Task: estimate the r²SCAN+rVV10 result for the (111) surface of Cs2SiF6 (Fm-3m).
Answer: E$_{surf}$ 0.2 J/m2

Q: What does r²SCAN give for V$_{3}$WIr$_{4}$ (Cmmm)?
A: The ω$_{p}$ is 5.10 eV, the root-mean-square Fermi velocity is 4.33 ×10⁵ m/s, the product of electrical resistivity ρ and carrier mean free path λ is 9.03 ×10⁻¹⁶ Ω m², the lowest plasma frequency ω$_{p}$ is 3.99 eV, the highest plasma frequency ω$_{p}$ in any direction is 5.87 eV and the ρλ along the most favorable axis is 6.63 ×10⁻¹⁶ Ω m².

Q: What does r²SCAN give for SrGeN (P4/nmm)?
A: The Ge 4s PDOS per atom integrated over occupied states is 1.5, the Ge 4s-band center vs. E$_{F}$ (occupied states) is -8.21 eV, the Ge 4p PDOS per atom integrated over occupied states is 2.3, the Ge 4p-band center vs. E$_{F}$ (occupied states) is -3.67 eV, the N 2p PDOS per atom integrated over occupied states is 4.5 and the N 2p-band center vs. E$_{F}$ (occupied states) is -3.11 eV.

Task: estimate the r²SCAN+U result for CoP$_{4}$O$_{12}$ (P2$_{1}$).
Answer: E(VB) − E(VB−1) in the spin channel of the valence-band maximum 0.00 eV

Task: estimate the r²SCAN result for V3WAl2C2 (P3m1).
Answer: ρ$_{ph}$(300 K) along the best-conducting direction (r2SCAN) 14.69 μΩ cm

Q: What does r²SCAN give for CsOsTeO6 (Imma)?
A: The Os-projected spin moment magnitude from a calculation with spin-orbit coupling is 1.07 μ_B.

Task: estimate the r²SCAN result for Rb$_{2}$SiF$_{6}$ (rubidium fluorosilicate) (Fm$\bar{3}$m).
Answer: density of states effective mass for electrons 0.54 mₑ, conduction-band effective DOS at room temperature 1e+19 cm⁻³, energy of the next conduction band above the lowest one 2.38 eV, m$_{h}$* 21 mₑ, hole density-of-states effective mass 36 mₑ and N$_{v}$ at room temperature 5.5e+21 cm⁻³

Task: estimate the HSE result for a V$_{Si}$ center in sinoite (disilicon dinitride oxide).
Answer: double donor level (2+/+) above E$_{v}$ 1.18 eV, double donor level (2+/+) below E$_{c}$ 5.41 eV, donor level (+/0) above E$_{v}$ 1.19 eV, donor level (+/0) below E$_{c}$ 5.40 eV, transition level (0/2−) above E$_{v}$ 2.58 eV and transition level (0/2−) below E$_{c}$ 4.00 eV

Q: What does HSE give for double perovskite Sr$_{2}$InReO$_{6}$?
A: The calculated bandgap energy is 1.3 eV.

Q: What does r²SCAN+rVV10 shifted to the HSE06 gap give for K$_{2}$ZrI$_{2}$Br$_{4}$ (C2/m)?
A: The long-wavelength index of refraction is 1.98, the high-frequency dielectric constant is 3.93, the real part of the complex refractive index at 589 nm is 2.09, the zero-frequency electronic birefringence Δn(0) is 0.085, the Δn(589 nm) is 0.129 and the Abbe number (ν$_{d}$) is 11.

Q: What does r²SCAN give for K$_{5}$HF$_{4}$ (C2/m)?
A: The splitting of the top two valence bands is 2.81 eV.

Task: estimate the MN12-SX result for FeSi (iron monosilicide) (P6$_{3}$/mmc).
Answer: highest spin magnetic moment among all atomic sites 2.560 μ_B

Q: What does r²SCAN+rVV10 with HSE06 band edges give for a Sb$_{i}$ center in BiSbTe$_{3}$ (R3m) (remark: further charges may be stable)?
A: The transition level (3+/−) above E$_{v}$ is 0.62 eV and the transition level (3+/−) below E$_{c}$ is 0.03 eV.

Task: estimate the HSEsol result for ordered In$_{0.6}$Al$_{0.4}$P(010) (Cm) (film 8.1 angstroms in thickness).
Answer: calculated smallest valence-to-conduction band gap at the same k-point 2.294 eV
In the lab, In0.6Al0.4P (alloy, P63mc) shows a band gap of 2.23 eV (nanostructure, 300 K, photoluminescence).

Q: What does r²SCAN give for Sc$_{2}$PtAg (P4/mmm) (remark: metallic, and in good metals electrons carry most of the heat)?
A: The B/G is 2.94, the speed of longitudinal sound waves is 4.34 km s⁻¹, the speed of sound (transverse waves) is 2.10 km s⁻¹, the Debye sound velocity v$_{D}$ is 2.36 km s⁻¹, the characteristic Debye temperature Θ is 264 K and the minimum lattice thermal conductivity κ$_{min}$ is 0.67 W/m-K.

Task: estimate the r²SCAN result for ScAl2Ge2 (P-3m1).
Answer: ω$_{p}$ 4.50 eV, root-mean-square Fermi velocity 6.59 ×10⁵ m/s, product of electrical resistivity ρ and carrier mean free path λ 17.0 ×10⁻¹⁶ Ω m², lowest plasma frequency ω$_{p}$ 1.49 eV, highest plasma frequency ω$_{p}$ in any direction 5.42 eV and ρλ along the most favorable axis 11.9 ×10⁻¹⁶ Ω m²

Task: estimate the r²SCAN+rVV10 result for Ag$_{3}$SbSe$_{2}$S$_{2}$ (C2).
Answer: net magnetization 0.0 μB/atom

Task: estimate the r²SCAN+U result for MgMn3CrO8 (Cm).
Answer: dE_g/dP -1.6 meV/GPa, calculated bandgap volume deformation potential α$_{V}$ 0.22 eV, calculated direct-gap volume deformation potential a$_{V}$ 0.22 eV, d(log moment)/d(log volume) 0.35 and bulk modulus (K) 140 GPa

Q: What does r²SCAN with HSE06 band edges give for a V$_{Zn}$ center in Zn$_{2}$SnO$_{4}$ (zinc orthostannate) (Cmmm) (in the growth environment that most promotes this defect) (remark: further charges may be stable)?
A: The formation energy (E$_{F}$ = E$_{g}$/2) is 2.42 eV.

Task: estimate the r²SCAN+SOC result for Ba$_{4}$GeP$_{4}$ (P$\bar{4}$3n).
Answer: spin splitting ΔE$_{VB}$ 0.00 meV and SOC-induced conduction-band spin splitting 0.00 meV

Task: estimate the r²SCAN result for HfTaAlC (P$\bar{6}$m2).
Answer: real part of the dielectric constant at a wavelength of 633 nm 2.8 and imaginary permittivity ε″ at 633 nm 15

Q: What does HSE give for C$_{30}$H$_{24}$MnN$_{4}$O$_{8}$ (P$\bar{1}$)?
A: The calculated minimum direct band gap is 2.58 eV.

Q: What does r²SCAN give for Pd$_{6}$PtAg$_{2}$ (C2/m)?
A: The shortest Pd–Pd bond length is 2.76 Å, the nearest-neighbour bond length d(Pd–Pt) is 2.76 Å and the shortest Ag–Ag bond length is 2.79 Å.

Task: estimate the r²SCAN+rVV10 result for Fm-3m Co2MnSi(110) on P63/m Si3N4(10-10).
Answer: shortest nearest-neighbour distance across the interface 2.06 Å and interface dipole potential -0.69 eV

Q: What does r²SCAN with HSE06 band edges give for interstitial P in α-Al2O3 (R-3c)?
A: The full width at half maximum of the emission band at room temperature for hole capture at charge -1 is 0.83 eV.

Q: What does PET-MAD-S 1.6 (machine-learned potential) give for Ta$_{2}$Pd$_{3}$Au$_{4}$ (C2/m) (remark: without LO-TO splitting)?
A: The ω$_{max}$(Γ) is 189 cm⁻¹.

Q: What does r²SCAN+rVV10 with HSE06 band edges give for a V$_{Se}$ center in Ba$_{2}$AlSbSe$_{5}$ (Cmc2$_{1}$) (Wyckoff position 4a (0, 0.29, 0.01)) (remark: further charges may be stable)?
A: The transition level (2+/0) above E$_{v}$ is 1.01 eV and the transition level (2+/0) below E$_{c}$ is 0.91 eV.

Q: What does r²SCAN give for Ti$_{3}$Fe$_{2}$Zn$_{3}$ (P$\bar{6}$2m)?
A: The magnetization is 0.050 T and the spin polarization at the Fermi level is -36 %.

Task: estimate the r²SCAN result for Sr$_{2}$CuPuS$_{5}$ (Cmc2$_{1}$).
Answer: Cu 3d PDOS per atom integrated over occupied states 9.5, normalized first moment of the occupied Cu 3d projected density of states about the VBM -2.51 eV, Pu 6d PDOS per atom integrated over occupied states 2.5, Pu 5f PDOS per atom integrated over occupied states 5.1, normalized first moment of the occupied Pu 5f projected density of states about the VBM -1.38 eV and S 3p PDOS per atom integrated over occupied states 4.9

Q: What does r²SCAN give for PbGe(PO4)2 (C2/c)?
A: The P-site V$_{zz}$ is -2.45 ×10²¹ V/m² and the η of the EFG at P is 0.14.

Q: What does G₀W₀@r²SCAN (with r²SCAN's spin-orbit coupling added) give for ZnInGaTe4 (I-4)?
A: The calculated minimum direct band gap (G0W0+SOC) is 1.78 eV and the calculated ΔE$_{g}$ (direct minus fundamental, SOC-corrected G0W0) is 0.00 eV.

Q: What does r²SCAN+rVV10 give for amorphous In$_{2}$O$_{3}$-doped ZnO (22 mol% In$_{2}$O$_{3}$) (remark: a learned potential made the glass; this method failed its lab check; its conductivities tend to be low)?
A: The thermal conductivity at 100 K from Allen-Feldman theory is 0.463 W/m-K, the thermal conductivity at 150 K from Allen-Feldman theory is 0.590 W/m-K, the thermal conductivity at 200 K from Allen-Feldman theory is 0.675 W/m-K, the thermal conductivity at 250 K from Allen-Feldman theory is 0.731 W/m-K, the thermal conductivity at 400 K from Allen-Feldman theory is 0.815 W/m-K and the thermal conductivity at 500 K from Allen-Feldman theory is 0.839 W/m-K.